Simulation summary

## Li2Tl2NpSe4 (C2/m)
r2SCAN+rVV10 results
V/N: 25.5 Å³/atom

## LaIn<sub>2</sub>NC<sub>2</sub> (P-3m1, #164)
PBEsol+SOC results
D(E) averaged from about 0.2 eV below to about 0.2 eV above E<sub>F</sub>: 0.780 states/eV per atom

## cubic Laves phase YFe<sub>2</sub>
r2SCAN + SOC results
spin part of the magnetisation: 0.86 T
expt.: saturation moment per atom 0.9667 μB (4.2 K, saturation magnetization)

## Cu3V4Se8 (Cm)
r2SCAN results
average Bader charge of Cu: 0.44 e
average Bader charge of V: 1.37 e
average Bader charge of Se: -0.85 e

## NaAuF<sub>4</sub> (I4/mcm, #140)
r2SCAN results
average on-site force constant of Na: 38 N/m
average on-site force constant of Au: 578 N/m
average on-site force constant of F: 145 N/m

## (11-20) MgSnCoF<sub>6</sub> surface (P312, #149), 5.3 Å film
HISS results
E<sub>vac</sub> − E<sub>CBM</sub>: 2.08 eV

## W<sub>2</sub>AlB<sub>2</sub> (P4/mbm, #127)
r2SCAN results
density of states at the Fermi level: 0.35 per eV per atom

## CaGa<sub>2</sub>Se<sub>4</sub> (I422, #97)
LDA results
CBM effective mass: 0.28 mₑ